Computed values

vdW-DF3-opt2 run on rutile TiO2 finished: volume per atom = 10.4 A^3/atom [measured: volume 10.41 Å³/atom (diffraction)]
r2SCAN+rVV10 run on CsRh2P2 in No. 139 finished: volume per atom = 21.9 A^3/atom
r2SCAN run on ScMn2 in No. 40 finished: volume per atom = 16.9 A^3/atom
r2SCAN+rVV10 run on CsAgO2 in Cmcm finished: volume per atom = 23.2 A^3/atom